According to DFT-r2SCAN, Co2MnSe4 (Fd-3m) has a vibrational entropy (50 K) of 15.4 J/(mol K), a vibrational entropy (100 K) of 60.2 J/(mol K), a vibrational entropy (200 K) of 147.0 J/(mol K), a vibrational entropy (298 K) of 209.3 J/(mol K), a vibrational entropy (600 K) of 326.2 J/(mol K) and a vibrational entropy (1000 K) of 414.4 J/(mol K).
According to PBEsol+DMFT, Heusler NbCo2Al (Fm-3m, #225) has an electronic heat capacity coefficient γ of 27.076 mJ/(mol K²).
According to PET-OMAD-S (machine-learned potential), D03 Mg3La has a lowest optical phonon at the zone centre (negative if imaginary) of 147.9 cm⁻¹, a mean linear thermal expansion coefficient at 300 K of 20.23 10⁻⁶/K, a mean Grüneisen parameter at 300 K of 1.380, a heat capacity at constant pressure at 300 K of 97.60 J/(mol K) and an entropy at 298.15 K of 147.44 J/(mol K).
According to DFT-r2SCAN, Au6SnBi (Pmm2, #25) has an energy above hull of 61 meV/atom, a cohesive energy of 3.24 eV/atom, a states at Fermi level of 0.32 per eV per atom, an unenhanced Sommerfeld coefficient of 6.00 mJ/(mol K²), a density of 15.32 g/cm³ and a formation energy with spin-orbit coupling of 0.057 eV/atom.
According to r2SCAN+U, Sr2CuAtO6 (I4/m, #87) has an energy above hull of 7 meV/atom, a states at Fermi level of 0.03 per eV per atom, an unenhanced Sommerfeld coefficient of 0.7 mJ/(mol K²), a density of 6.71 g/cm³ and a formation energy with spin-orbit coupling of -1.631 eV/atom.
According to PBEsol+DMFT, Co4Si3Ge5 (P-43m, #215) has an electronic heat capacity coefficient γ of 9.52 mJ/(mol K²).
According to DFT-r2SCAN, La3Pd4Ge4 (Immm, #71) has a superconducting gap of 0.69 meV, a gap spread of 54 %, a London penetration depth of 78 nm, a coherence length of 62 nm, a Sommerfeld coefficient with phonon enhancement of 33 mJ/(K² mol of formula units) and a states of both spins at Fermi level of 0.70 per eV per atom. When it is measured, the Sommerfeld coefficient is 27 mJ/(mol K²) (below 5 K, by relaxation calorimetry, on a polycrystal).
According to r2SCAN+rVV10, non-crystalline ITZO (In:Zn:Sn = 61:30:9) (remark: a learned potential made the glass) has a vibrational entropy at 300 K of 2.72 k_B per atom and a zero-point energy of 59.7 meV/atom.
According to DFT-r2SCAN, Cu3Sb has a volume change on forming from the elements of -11.3 %, a heat of formation of 38.76 kJ/mol, an energy above competing phases of 38.8 kJ/mol, a Young's modulus of 71.9 GPa, a bulk modulus of 98 GPa and a shear modulus of 26 GPa.
At the DFT-r2SCAN level, LaNi2Pd3 (P6/mmm, #191) shows an energy above hull of 117 meV/atom, a cohesive energy of 4.69 eV/atom, a states at Fermi level of 0.66 per eV per atom, an unenhanced Sommerfeld coefficient of 9.30 mJ/(mol K²) and a density of 9.49 g/cm³.
At the PBEsol+DMFT level, YTa4Mn5 (P4/mmm, #123) shows an electronic heat capacity coefficient γ of 46.88 mJ/(mol K²).
According to DFT-r2SCAN, Sc2RuAl3 (P63/mmc, #194) has an energy above hull of 0.0 meV/atom, a cohesive energy of 4.89 eV/atom, a states at Fermi level of 0.63 per eV per atom, an unenhanced Sommerfeld coefficient of 8.94 mJ/(mol K²) and a density of 4.39 g/cm³.
According to DFT-r2SCAN, Na2MgPdH6 (P4/mmm, #123) has an energy above hull of 32 meV/atom, a cohesive energy of 2.47 eV/atom, a states at Fermi level of 0.07 per eV per atom, an unenhanced Sommerfeld coefficient of 1.8 mJ/(mol K²) and a density of 2.97 g/cm³.
At the DFT-r2SCAN level, HoCo4B (P6/mmm, #191) shows an energy above hull of 47 meV/atom, a states at Fermi level of 0.57 per eV per atom, an unenhanced Sommerfeld coefficient of 8.04 mJ/(mol K²), a density of 9.37 g/cm³ and a net moment without 4f moments of 4.48 μB per formula unit.
According to DFT-r2SCAN, Ti2Sn (Pnma, #62) has an energy above hull of 0.0 meV/atom, a cohesive energy of 4.59 eV/atom, a states at Fermi level of 0.55 per eV per atom, an unenhanced Sommerfeld coefficient of 3.87 mJ/(mol K²), a density of 6.43 g/cm³ and a formation energy with spin-orbit coupling of -0.384 eV/atom.
According to DFT-r2SCAN, Ag6HgF12 (R-3, #148) has an energy above hull of 39 meV/atom, a cohesive energy of 2.79 eV/atom, a states at Fermi level of 0.38 per eV per atom, an unenhanced Sommerfeld coefficient of 16.9 mJ/(mol K²), a density of 6.24 g/cm³ and a formation energy with spin-orbit coupling of -1.304 eV/atom.